Simulation summary

lithium hafnium iodide Li2HfI6 [R-3, No. 148]
functional: HSE06+D3
volume: 31.5 Å³/atom

intermetallic ScGa2Al [P4/mmm, No. 123]
functional: r²SCAN
volume: 16.8 Å³/atom

Ag2AlBS4 [I-4, No. 82]
functional: HSE
volume: 18.7 Å³/atom

KCaNpCl6 [P-31c]
functional: r2SCAN+U
volume: 32.9 Å³/atom

ordered AlAs0.75Sb0.25 [R3m, No. 160], +2% uniaxial strain along [0001]
functional: GFN1-xTB (tight binding)
volume: 22.8 Å³/atom

scandium bismuth antimonide Sc5BiSb4 [P6_3/mmc, No. 194]
functional: r2SCAN+rVV10
volume: 26.0 Å³/atom

magnesium copper tin selenide MgCu2SnSe4 [P-42m, No. 111]
functional: GGA-PBEsol
volume: 23.6 Å³/atom

Ga4Al2N3AsP2 [R3, No. 146], +0.8% biaxial strain in the (0001) plane
functional: GGA-PBEsol
volume: 15.7 Å³/atom

CeGdH2Br4 [P-6m2, No. 187]
functional: r2SCAN+rVV10
volume: 23.6 Å³/atom

Li2MgSnSe4 [I-4]
functional: r2SCAN+rVV10
volume: 25.4 Å³/atom

intermetallic MgPt3Ga3 [R-3, No. 148]
functional: PET-OMAD-S (machine-learned potential)
volume: 16.1 Å³/atom

rubidium cadmium fluoride Rb2CdF4 [I4/mmm, No. 139]
functional: AM05
volume: 19.7 Å³/atom

SbAsS2F2 [Pmn2_1, No. 31]
functional: optB88-vdW
volume: 17.7 Å³/atom

calcium tantalum nitride CaTa2N4 [Cmcm, No. 63]
functional: r²SCAN
volume: 11.9 Å³/atom

Hg3SSe2 [Cmc2_1, No. 36]
functional: DFT-LDA
volume: 27.0 Å³/atom

sodium silver uranium selenide Na3AgU2Se6 [C2/m, No. 12]
functional: r2SCAN+rVV10
volume: 25.1 Å³/atom

Na3RaAs2 [Immm]
functional: r2SCAN+rVV10
volume: 28.0 Å³/atom

C12H10ClIN2 [P-1, No. 2]
functional: r2SCAN+rVV10
volume: 11.4 Å³/atom

tantalum tungsten ruthenium boride Ta2WRu5B2 [P4/mbm, No. 127]
functional: r²SCAN
volume: 13.1 Å³/atom

GdAgGe [P-62m]
functional: r²SCAN
volume: 21.1 Å³/atom
experiment: volume = 20.92 Å³/atom (diffraction)

CaSi(PO4)2 [P-3]
functional: r²SCAN
volume: 10.7 Å³/atom

La4Ir2Ag5 [P2/m]
functional: r²SCAN
volume: 24.8 Å³/atom

FePSe [P2_1/c, No. 14]
functional: r²SCAN
volume: 14.5 Å³/atom

ordered Mg0.75Zn0.25O [I4/mmm, No. 139]
functional: vdW-DF
volume: 10.1 Å³/atom